First-principles data

| Formula | Symmetry | System | Method | Remark | Atomic volume [A^3/atom] | experiment |
|---|---|---|---|---|---|---|
| monoclinic InPbS₂Br | P2₁/m | - | r2SCAN+rVV10 | - | 28 | - |
| NdPtAl3 | I4mm | - | DFT-r2SCAN | - | 20 | - |
| cubic CuNiMg₂ | Fm3̄m | - | DFT-r2SCAN | - | 14 | - |
| tetragonal CoCu₂Sc | P4/mmm | - | vdW-DF2 | - | 14 | - |
| MnCo3Ni | Cm | - | DFT-PBEsol | doubtful | 10 | - |
| monoclinic FeCo | C2/m | biaxially strained by +3% in the (001) plane | PET-OMat-S (machine-learned potential) | - | 11 | unstrained FeCo (Pm-3m): volume = 11.66 Å³/atom (diffraction) |
| orthorhombic CdLaCsS₃ | Cmcm | - | r2SCAN+rVV10 | - | 30 | - |
| tetragonal IrRhCo₁₄ | P4/mmm | - | DFT-r2SCAN | - | 11 | - |
| Li2SnGeSe3S | Cm | - | DFT-PBEsol | - | 23 | - |
| cubic ZnAuNiSc | F4̄3m | - | DFT-r2SCAN | - | 15 | - |
| cubic HfAu₃NaTe₄ | P4̄3m | biaxially strained by +3.6% in the (001) plane | DFT-HSE06 | - | 32 | - |
| monoclinic Ni₃Rb₂F₈ | C2/m | - | r2SCAN+U | - | 16 | - |
| Y₀.₂₅Sc₀.₇₅VO₄ | I4₁/a | disordered solid solution | DFT-r2SCAN | - | 11 | - |
| Ba2Au2BiSb | P-6m2 | - | r2SCAN+rVV10 | - | 31 | - |
| hexagonal Fe₁₂Lu₂P₇ | P6̄ | - | DFT-r2SCAN | - | 12 | - |
| orthorhombic IrSeBr | Pmmn | under 1 GPa | DFT (LDA) | - | 22 | - |
| orthorhombic ZrAg₂Cs₂Se₄ | C222 | - | GAM | - | 36 | - |
| tetragonal AgLi₈ | I4/mmm | - | DFT-r2SCAN | - | 18 | - |
| rhombohedral Al₁₂Ga₆Zn | R3̄ | - | DFT-r2SCAN | - | 17 | - |
| orthorhombic PdVTa₄ | Amm2 | uniaxially strained by +1% along [100] | MACE-MPA-0 (machine-learned potential) | - | 17 | - |
| monoclinic In₂Te₂Se | Cc | - | r2SCAN+rVV10 | - | 34 | - |
| cubic potassium hexahydridosilicate | Fm3̄m | - | r2SCAN+D3(BJ) | - | 12 | - |
| HT-TiPtGe | Pnma | no spin | DFT-r2SCAN | - | 16 | - |
| VNICl3 | P-1 | - | r2SCAN+U+rVV10 | - | 26 | - |
| orthorhombic NbW₃C₄ | Amm2 | - | DFT (LDA) | - | 10 | - |
| cubic Zn₄LuCa | F4̄3m | - | DFT (LDA) | - | 17 | - |
| rhombohedral PtCo | R3̄m | under 10 GPa | DFT-PBEsol | - | 13 | PtCo (P4/mmm) at ambient pressure: volume = 13.34 Å³/atom (diffraction) |
| Rh2CuAl3 | P4/mmm | - | DFT-r2SCAN | - | 13 | - |
| monoclinic TaSn₂TiSe₃S₅ | Pm | - | r2SCAN+D3(BJ) | - | 23 | - |
| Rb2InBiI6 | R3 | at 2 GPa | DFT-r2SCAN | doubtful | 42 | - |
| monoclinic ZnCu₂GeTe₃S | Cm | - | DFT-r2SCAN | - | 25 | - |
| Sn2BiAsSe2S3 | Cm | - | DFT-r2SCAN | - | 27 | - |